{"formula": "MoV2B6", "sg": "P6/mmm", "xc": "MS2", "DOS near EF (about ±0.2 eV) [states/eV per atom]": 0.382}
{"formula": "HfAgGa2", "sg": "P4/mmm", "xc": "HSE06", "DOS near EF (about ±0.2 eV) [states/eV per atom]": 0.255, "average Fermi velocity [10⁵ m/s]": 8.786}
{"formula": "HfNbF6", "sg": "Fm-3m", "xc": "LDA", "remark": "doubtful: a missing or small moment may come from starting with too little spin, or none", "DOS near EF (about ±0.2 eV) [states/eV per atom]": 1.123}
{"formula": "L10 iron platinum", "case": "at a pressure of 3 GPa", "xc": "OFR2", "DOS near EF (about ±0.2 eV) [states/eV per atom]": 0.599, "average Fermi velocity [10⁵ m/s]": 5.504, "spin polarization near the Fermi level [%]": -37.93, "max. atomic spin moment ms [Bohr magnetons]": 2.939, "measured": "FePt (P4/mmm): ordered moment = 2.8 μB (for Fe, by neutron diffraction, on a bulk sample)"}
{"formula": "UFeAl", "sg": "P-62m", "xc": "PBEsol", "DOS near EF (about ±0.2 eV) [states/eV per atom]": 1.712, "spin polarization near the Fermi level [%]": 26.10, "max. atomic spin moment ms [Bohr magnetons]": 0.672}
{"formula": "V2Co3", "sg": "I4/mmm", "xc": "PBEsol+SOC", "DOS near EF (about ±0.2 eV) [states/eV per atom]": 1.020, "max. atomic spin moment ms [Bohr magnetons]": 1.158, "largest orbital moment magnitude on any atom [Bohr magnetons]": 0.051}
{"formula": "SnCGeSi5", "sg": "Pmm2", "case": "+6.75% shear, axes [001] and [010]", "xc": "mBEEF", "DOS near EF (about ±0.2 eV) [states/eV per atom]": 0.062, "strain energy Es [meV/atom]": 21.15, "τ [GPa]": 5.179}
{"formula": "IrAg2CuAl4", "sg": "P3m1", "case": "+1.6% uniaxial strain along [11-20], other dimensions held", "xc": "r2SCAN", "DOS near EF (about ±0.2 eV) [states/eV per atom]": 0.229, "strain energy Es [meV/atom]": 2.645, "applied uniaxial stress (σ > 0 for tension) [GPa]": 3.207}
{"formula": "KNaIn2Si2", "sg": "P4mm", "xc": "HSEsol", "DOS near EF (about ±0.2 eV) [states/eV per atom]": 0.121}
{"formula": "W3Pt2", "sg": "P63/mmc", "xc": "r2SCAN", "DOS near EF (about ±0.2 eV) [states/eV per atom]": 1.058}
{"formula": "TaRu4Au", "sg": "F-43m", "xc": "LDA", "DOS near EF (about ±0.2 eV) [states/eV per atom]": 1.340}
{"formula": "MoSn2S2Se4", "sg": "P3m1", "case": "at a pressure of 1.5 GPa", "xc": "HSE06", "DOS near EF (about ±0.2 eV) [states/eV per atom]": 0.083}